Simulation summary

With r2SCAN meta-GGA, we obtain for orthorhombic Sc5CoGa2 [Pbam, #55] (remark: metallic, and in good metals electrons carry most of the heat) a Pugh's ratio B/G of 1.80, a longitudinal acoustic velocity of 5.47 km s⁻¹, a transverse speed of sound of 3.09 km s⁻¹, a Debye sound velocity vD of 3.44 km s⁻¹, a characteristic Debye temperature Θ of 380 K and a minimum lattice thermal conductivity of 0.90 W m⁻¹ K⁻¹. With r2SCAN meta-GGA, we obtain for monoclinic Ba3V4O13 [C2/c, #15] a lattice parameter along the a axis of 15.966 angstrom, a b of 8.878 angstrom, a cell parameter along the c axis of 10.243 angstrom and a ∠(a, c) of 111.60 deg. In experiments on it, a = 16.107, b = 8.949, c = 10.171 Å (powder XRD, on the paper's own axes). With r2SCAN meta-GGA, we obtain for KCdPO4 [Cmcm] an energy above hull (E_hull) of 25 meV atom⁻¹, a cohesion energy of 4.56 eV per atom and a density ρ of 4.36 g/cm3. With DFT (PBEsol), we obtain for tetragonal Ti4MnMoNi2 [P4/mmm, #123] a near-Fermi-level density of states (DOS, window half-width ≈ 0.2 eV) of 0.777 states/eV per atom, a Voigt–Reuss–Hill shear modulus of 55.87 GPa, a Hill-averaged Young's modulus of 152.0 GPa, a second-order elastic constant C11 of 261.0 GPa, a second-order elastic constant C12 of 176.4 GPa and a second-order elastic constant C13 of 115.3 GPa. Calculations on orthorhombic MgTi4N5 [Immm, #71] with r2SCAN meta-GGA yield a magnetization M of 0.00 Bohr magnetons per atom. Calculations on La3Zn2Ga [P4/mmm] (-0.75% biaxial strain in the (100) plane) with HSE06 hybrid DFT yield a lowest Γ-point phonon frequency excluding acoustic modes (imaginary reported as negative) of 53.40 1/cm. With r2SCAN, without spin-orbit coupling, over all directions, we obtain for rhombohedral Sr2MgTeO6 [R-3m, #166] an average electron effective mass of 0.51 mₑ. Calculations on orthorhombic BiZr4Te3 [Pmmn, #59] with r2SCAN meta-GGA yield a density ρ of 7.41 g/cm3, an energy above the lowest-energy combination of other phases of 13 meV atom⁻¹, a cohesion energy of 4.87 eV per atom and a D(EF) of 0.59 per eV per atom. With r2SCAN meta-GGA, we obtain for orthorhombic SrMgNiZn2 [Imm2, #44] an elastic stiffness C44 of 29.4 GPa, an elastic stiffness C55 of 23.2 GPa and an elastic stiffness C66 of 22.0 GPa. Calculations on rhombohedral PdPtAg2 [R3m, #160] with r2SCAN meta-GGA yield a real part of the dielectric function at 633 nm of -7.8 and an imaginary dielectric function ε2(633 nm) of 15. With BLYP, we obtain for IrSnS [P21/c] (remark: doubtful: it includes the strain energy of another functional's geometry) a heat of formation of -0.28 eV per atom. With r2SCAN meta-GGA, we obtain for MgCrMoO4 [C2] a density ρ of 5.15 g/cm3 and a cohesion energy of 5.53 eV per atom. With r2SCAN+rVV10, we obtain for monoclinic Sc5PTe5 [C2/m, #12] a color coordinate L* of 66, an a* of -4, a CIELAB b* of -2 and a CIELAB chroma C* of 4. With HSE06 hybrid DFT, we obtain for a complex of an oxygen vacancy defect and a copper vacancy defect in cuprite (Cu2O) a binding energy Eb for EF = Ev + Eg/2 (positive means attraction) of -0.28 eV and a binding energy Eb for n-type limit, EF = Ec (positive means attraction) of -0.28 eV. With r2SCAN+rVV10, we obtain for a film of trigonal La2O3(0001) on CaZn2P2(0001) an interface separation energy of 1.57 J/m^2, a shortest film–substrate distance of 2.04 angstrom and an interface dipole barrier of -1.75 eV. Calculations on LiMn2(PO4)2·2H2O [P1] with r2SCAN+U shifted to the HSE06 gap yield a computed blueshift of the absorption onset from the bandgap of 0.03 eV, a direct-transition absorption onset at α = 10 × 10⁴ cm⁻¹ of 4.30 eV, a direct absorption coefficient at 589 nm of 0.00 per μm and a η_max of an ideal 0.5 μm thick solar cell (direct transitions only) of 7.3 %. With r2SCAN+rVV10, we obtain for CoAl(110) on TiSi-ended Ti5Si3(10−11) (Mn5Si3 structure) a work of interfacial separation per unit area of 3.20 J/m^2, a work of adhesion Wad (at most 2γ_metal) of 3.20 J/m^2, an equilibrium contact angle of 79 deg and a metal–substrate distance of 1.85 angstrom. Calculations on monoclinic InGa2Sb3 [Cc, #9] with perturbation theory (r2SCAN) yield an ε_inf specified in the AMSET settings of 15.7. With r2SCAN+rVV10, we obtain for a statistically disordered mixed crystal of InAlSb (In fraction 0.756) [F-43m, #216] an average In–Sb bond length of 2.82 angstrom and an average Al–Sb bond length of 2.69 angstrom. Calculations on monoclinic TiPtSTe3 [Pm, #6] with r2SCAN+D3(BJ) yield a near-Fermi-level density of states (DOS, window half-width ≈ 0.2 eV) of 0.145 states/eV per atom. Calculations on electrons in Al(SO4)F [C2/c] with HSE06+SOC yield a 300 K Seebeck coefficient when doped to 1e+18 carriers per cubic centimeter of -410 μV K⁻¹, a 300 K Seebeck coefficient when doped to 1e+19 carriers per cubic centimeter of -219 μV K⁻¹ and a 300 K Seebeck coefficient when doped to 1e+20 carriers per cubic centimeter of -71 μV K⁻¹. Calculations on tetragonal Ni2AgPb [I4/mmm, #139] with EAM (force field) yield a highest phonon frequency at q = 0 for the cell used in the calculation of 161.4 1/cm. Calculations on orthorhombic VNi2Rh5 [Fmm2, #42] with r2SCAN+SOC yield a magnetic anisotropy constant K of 0.38 MJ/m³, a magnetocrystalline energy of 0.049 meV per magnetic atom, a magnetic anisotropy field HK of 2.8 T, a magnetic hardness parameter κ of 2.00, a theoretical (BH)_max of 24 kJ/m³ and a spin magnetisation of 0.34 T. With r2SCAN shifted to the HSE06 gap, we obtain for trigonal RbOsTeO6 [P312, #149] a no(589 nm) of 2.56 and a n (E ∥ c, λ = 589 nm) of 1.85. Calculations on triclinic Ba3SrMo4O16 [P1, #1] with r2SCAN meta-GGA yield a band gap pressure coefficient of -1.8 meV/GPa, a computed slope of Eg versus the natural logarithm of volume of 0.11 eV and a bulk modulus of 65.0 GPa. With RPBE, we obtain for trigonal CsScW2O8(0001) [P-3m1, #164] (remark: relaxed again to a c axis 9% longer than its try's) an energy of hydrogen adsorption with the revised Perdew–Burke–Ernzerhof (RPBE) functional of 1.57 eV. With r2SCAN meta-GGA, we obtain for trigonal Li2TiF6 [P-31m, #162] (applied [0001]–[1-100] shear of +2.25%) a lowest Γ-point phonon frequency excluding acoustic modes (imaginary reported as negative) of 180.0 1/cm, a mean high-frequency relative permittivity of 2.461 and a static refractive index n(0) averaged over directions of 1.569. With r2SCAN meta-GGA, we obtain for RbTlBeF4 [P21/m] an average volume per atom of 18.0 Å^3/atom. Calculations on rhombohedral V2Mo2O11 [R-3m, #166] with r2SCAN+rVV10 yield an abs(CQ) for Mo of 2.09 MHz and a highest nuclear quadrupole resonance frequency of molybdenum of 0.627 MHz. Calculations on tetragonal Ba2PdZn4Ge3 [P-4m2, #115] with r2SCAN meta-GGA yield an electric field gradient (EFG) Vzz at barium nuclei of -2.75 ×10²¹ V/m², a ηQ(Ba) of 0.73, an abs(CQ) for Ba of 15.7 MHz, a highest nuclear quadrupole resonance frequency of barium of 8.50 MHz, an electric field gradient (EFG) Vzz at palladium nuclei of 10.3 ×10²¹ V/m² and a ηQ(Pd) of 0.00. With r2SCAN+rVV10, we obtain for monoclinic C12H8Br2S [Pc, #7] a me*[010] of 4.2 mₑ, a me* along c of 4.7 mₑ and an electron effective mass perpendicular to the bc plane of 41 mₑ. Calculations on monoclinic Ba2Cu3AgO4 [C2/m, #12] (P = 3 GPa) with HSE06 hybrid DFT yield a lowest Γ-point phonon frequency excluding acoustic modes (imaginary reported as negative) of 38.77 1/cm.